We ran r²SCAN, quasi-harmonic to first order, at constant pressure, with the electrons' part, if any on Ca2 O6 Pb1 Zr1 (P-1, no. 2) and found that its heat capacity at constant pressure at room temperature (r2SCAN) is 204 J/(mol K).
When Al2 Ru1 W1 (I4/mmm, no. 139) (on the lattice of WRuNi2) is calculated with PBEsol+DMFT, the Sommerfeld coefficient γ is 5.856 mJ/(mol K²).
We ran DFT-r2SCAN on Au9In4:Sn (5 Sn_In per 16 In sites) (remark: it fails the test of stability) and found that its (V_compound − V_elements)/V_elements is -2.29 %, its Δ_fH is -0.1231 eV/atom and its formation energy relative to competing phases is 0.0342 eV/atom.
We ran DFT-r2SCAN on Ga3 Sr1 Y1 (Cmcm, no. 63) and found that its E_hull is 32 meV atom⁻¹, its cohesive energy (E_coh) is 3.52 eV/atom, its N(E_F) is 0.41 per eV per atom, its γ_bare is 4.85 mJ/(mol K²) and its density is 5.19 g/cc.
We ran DFT-r2SCAN on K6CuSi2O8 (P-1) and found that its heat capacity at 50 K and constant volume is 87 J/(mol K), its heat capacity at 100 K and constant volume is 189 J/(mol K), its heat capacity at 200 K and constant volume is 286 J/(mol K), its heat capacity at 298 K and constant volume is 333 J/(mol K), its heat capacity at 600 K and constant volume is 393 J/(mol K) and its heat capacity at 1000 K and constant volume is 411 J/(mol K).
When Bi1 H1 In1 Rb2 (P2_1/m, no. 11) is calculated with r²SCAN+rVV10, the E_hull is 59 meV atom⁻¹, the cohesive energy (E_coh) is 2.16 eV/atom, the N(E_F) is 0.10 per eV per atom, the γ_bare is 1.25 mJ/(mol K²), the density is 5.06 g/cc and the ΔE_f with SOC is -0.320 eV/atom.
We ran DFT-r2SCAN on N5 Sc4 Y1 (I4/m, no. 87) and found that its lowest q = 0 optical phonon frequency ν_opt (minus sign if imaginary) is 202.9 cm⁻¹, its direction-averaged CLTE at room temperature is 8.151 ppm/°C, its basal-plane linear expansion coefficient α_⊥ at room temperature is 7.753 ppm/°C, its c-axis coefficient of thermal expansion (CTE) at room temperature is 8.947 ppm/°C, its mean Gruneisen parameter ⟨γ⟩ (300 K) is 1.843 and its constant-pressure heat capacity at room temperature is 196.1 J/(mol K).
When silver sulphide (Ag2S) (Cmcm, no. 63) is calculated with r²SCAN, harmonic (remark: relaxed again to a c axis 8% shorter than its try's), the upper bound over lower bound of the lowest forbidden phonon frequency range (DFT-r2SCAN, 1 if there is none) is 1.67, the E_ZPE (r2SCAN) is 23.1 meV atom⁻¹ and the DFT (r2SCAN) vibrational entropy at T = 298 K is 144.3 J/(mol K). Measurements on Ag2S (P21/c) find a standard entropy of 140 J/(mol K) (298.15 K, evaluated compilation).
When Co4 Rh1 (I4/m, no. 87) (+2% biaxial strain in the (001) plane) is calculated with PBEsol+DMFT, the Sommerfeld coefficient γ is 72.90 mJ/(mol K²).
When Fe1 Hf9 Re4 (P6_3/mmc, no. 194) is calculated with DFT-r2SCAN, the E_hull is 0.0 meV atom⁻¹, the cohesive energy (E_coh) is 6.86 eV/atom, the N(E_F) is 0.70 per eV per atom, the γ_bare is 23.2 mJ/(mol K²), the density is 15 g/cc and the ΔE_f with SOC is -0.292 eV/atom.
We ran DFT-r2SCAN on AuSn4 with Co on 1 of 4 Au sites and Pb on 6 of 16 Sn sites and found that its (V_compound − V_elements)/V_elements is -0.593 %, its Δ_fH is -0.0408 eV/atom and its formation energy relative to competing phases is 0.037 eV/atom.
We ran DFT-r2SCAN on As3 Cr4 (Cm, no. 8) and found that its E_hull is 40 meV atom⁻¹, its cohesive energy (E_coh) is 3.53 eV/atom, its N(E_F) is 0.36 per eV per atom, its γ_bare is 6.02 mJ/(mol K²) and its density is 6.31 g/cc.
We ran DFT-r2SCAN on nickel (Ni) (Fm-3m, no. 225) and found that its S_vib(50 K) is 1.1 J/(mol K), its S_vib(100 K) is 6.4 J/(mol K), its S_vib(200 K) is 18.2 J/(mol K), its S_vib(298 K) is 26.9 J/(mol K), its S_vib(600 K) is 43.6 J/(mol K) and its S_vib(1000 K) is 56.1 J/(mol K). In the lab, it shows a standard entropy of 29.87 J/(mol K) (fcc, 298 K).
When C5 Hf5 Ti1 (C2/m, no. 12) is calculated with DFT-r2SCAN, the E_hull is 94 meV atom⁻¹, the cohesive energy (E_coh) is 7.72 eV/atom, the N(E_F) is 0.29 per eV per atom, the γ_bare is 7.5 mJ/(mol K²), the density is 11.46 g/cc and the ΔE_f with SOC is -0.939 eV/atom.
When Al1 Ga1 Se5 Sr2 (Cmc2_1, no. 36) is calculated with r²SCAN+rVV10, the S_vib(50 K) is 45.0 J/(mol K), the S_vib(100 K) is 127.8 J/(mol K), the S_vib(200 K) is 253.8 J/(mol K), the S_vib(298 K) is 336.6 J/(mol K), the S_vib(600 K) is 489.6 J/(mol K) and the S_vib(1000 K) is 603.0 J/(mol K).
When Co4 Fe1 Zn2 (Cmmm, no. 65) is calculated with DFT-r2SCAN, the E_hull is 95 meV atom⁻¹, the cohesive energy (E_coh) is 3.79 eV/atom, the N(E_F) is 0.63 per eV per atom, the γ_bare is 10.29 mJ/(mol K²) and the density is 8.21 g/cc.
We ran DFT-r2SCAN on F5 In3 O2 (Pnma, no. 62) and found that its heat capacity at 50 K and constant volume is 33 J/(mol K), its heat capacity at 100 K and constant volume is 96 J/(mol K), its heat capacity at 200 K and constant volume is 173 J/(mol K), its heat capacity at 298 K and constant volume is 207 J/(mol K), its heat capacity at 600 K and constant volume is 237 J/(mol K) and its heat capacity at 1000 K and constant volume is 245 J/(mol K).
When Ag2 Ni1 O4 Pd1 (P2/m, no. 10) is calculated with r²SCAN+U, the E_hull is 0.0 meV atom⁻¹, the N(E_F) is 0.02 per eV per atom, the γ_bare is 0.40 mJ/(mol K²) and the density is 7.41 g/cc.
We ran DFT-r2SCAN on Ag1 F8 Rb3 (P6_3mc, no. 186) and found that its E_hull is 68 meV atom⁻¹, its cohesive energy (E_coh) is 2.97 eV/atom, its N(E_F) is 0.85 per eV per atom, its γ_bare is 24.0 mJ/(mol K²) and its density is 3.99 g/cc.
When TbReCo (Imma) is calculated with r²SCAN, quasi-harmonic to first order, at constant pressure, with the electrons' part, if any, the heat capacity at constant pressure at room temperature (r2SCAN) is 74.4 J/(mol K).
When Fe1 Ge1 Ti1 (Pnma, no. 62) is calculated with DFT-r2SCAN, the E_hull is 0.0 meV atom⁻¹, the cohesive energy (E_coh) is 4.92 eV/atom, the N(E_F) is 0.25 per eV per atom, the γ_bare is 1.77 mJ/(mol K²) and the density is 6.83 g/cc.
We ran harmonic phonons in HSE06 (as a correction to r²SCAN's) on trirutile magnesium antimonate (MgSb2O6) (element: O) and found that its HSE06 ratio of the top to the bottom of the first phonon gap (1 if gapless) is 1.06, its zero-point vibrational energy calculated with HSE06 is 78.4 meV atom⁻¹, its HSE06 vibrational entropy S_vib at 298 K is 136.8 J/(mol K), its HSE06 harmonic constant-volume heat capacity C_V at 298 K is 158.4 J/(mol K), its average O phonon frequency (HSE06) is 494 cm⁻¹ and its O mean force constant ⟨F⟩ from HSE06 is 265 N/m. In experiments on it, the standard entropy is 139.3 J/(mol K) (bystromite (tetragonal), powder, 298 K, relaxation calorimetry).
When B1 Co2 Si1 Y1 (I4mm, no. 107) is calculated with PBEsol+DMFT, the Sommerfeld coefficient γ is 6.175 mJ/(mol K²).
We ran PBEsol+DMFT on Mo5 Y1 (P4/mmm, no. 123) and found that its Sommerfeld coefficient γ is 12.330 mJ/(mol K²).
We ran r²SCAN+rVV10 on melt-quenched amorphous Sn0.71Ga0.15In0.14Ox (remark: a learned potential made the glass) and found that its vibrational entropy at 300 K is 2.37 k_B per atom and its zero-point vibrational energy (ZPVE) is 68.3 meV atom⁻¹.
We ran DFT-r2SCAN on In1 Mg2 Rh1 (P6_3/mmc, no. 194) and found that its E_hull is 26 meV atom⁻¹, its cohesive energy (E_coh) is 3.22 eV/atom, its N(E_F) is 0.56 per eV per atom, its γ_bare is 5.28 mJ/(mol K²) and its density is 5.75 g/cc.
When Au2 Mn1 Pd1 (I-4m2, no. 119) is calculated with DFT-r2SCAN, the E_hull is 0.0 meV atom⁻¹, the cohesive energy (E_coh) is 3.89 eV/atom, the N(E_F) is 0.27 per eV per atom, the γ_bare is 2.60 mJ/(mol K²), the density is 14.26 g/cc and the ΔE_f with SOC is -0.356 eV/atom.
When ScPdGe (P-62m) is calculated with r²SCAN with the coupling to phonons, the Sommerfeld coefficient γ (r2SCAN, SOC-corrected where applicable) is 7.44 mJ/(mol K²). As measured, it has a Sommerfeld coefficient of 6.39 mJ/(mol K²) (from 1 to 5 K, from the heat capacity, on a polycrystal).
When Bi1 Ge1 Se5 Sr2 (Cmc2_1, no. 36) is calculated with r²SCAN+rVV10, the E_hull is 26 meV atom⁻¹, the cohesive energy (E_coh) is 3.92 eV/atom, the N(E_F) is 0.05 per eV per atom, the γ_bare is 0.99 mJ/(mol K²), the density is 5.67 g/cc and the ΔE_f with SOC is -1.224 eV/atom.
When As4 Hf2 Ni2 Pd2 Zr1 (Pm, no. 6) is calculated with DFT-r2SCAN, the E_hull is 6 meV atom⁻¹, the cohesive energy (E_coh) is 5.16 eV/atom, the N(E_F) is 0.11 per eV per atom, the γ_bare is 2.9 mJ/(mol K²), the density is 9.57 g/cc and the ΔE_f with SOC is -0.853 eV/atom.
When Cu4 Ni1 (I4/m, no. 87) is calculated with PBEsol+DMFT, the Sommerfeld coefficient γ is 6.515 mJ/(mol K²).
When Hf1 Sn3 Ti12 (Pmmm, no. 47) is calculated with DFT-r2SCAN, the E_hull is 49 meV atom⁻¹, the cohesive energy (E_coh) is 4.73 eV/atom, the N(E_F) is 0.74 per eV per atom, the γ_bare is 28.0 mJ/(mol K²), the density is 6.29 g/cc and the ΔE_f with SOC is -0.214 eV/atom.